DFT results

We ran r²SCAN on Sc5Mg2Rh2Ag (P4/mbm, #127) and found that its plasma frequency is 2.55 eV, its rms Fermi velocity is 2.56 ×10⁵ m/s, its resistivity times mean free path is 21.9 ×10⁻¹⁶ Ω m², its lowest plasma frequency is 2.05 eV, its highest plasma frequency is 3.34 eV and its resistivity times mean free path along best axis is 14.6 ×10⁻¹⁶ Ω m². When CaPtTeO6 (P312, #149) is calculated with a hybrid's calculation of manganese's light (HSE06 ΔSCF on r2SCAN+U's structure, scaled to measurement), the energy of Mn²⁺'s emission is 2.43 eV. We ran r²SCAN on Cu5ZnAl2 (I41/amd, #141) and found that its colour CIELAB (L*) is 69, its colour CIELAB (a*) is 10, its colour CIELAB (b*) is -14 and its colour CIELAB (C*) is 17. When La2PdSn (P4/mmm, #123) is calculated with GAM, the density of states within about 0.4 eV of the Fermi level is 1.290 states/eV per atom.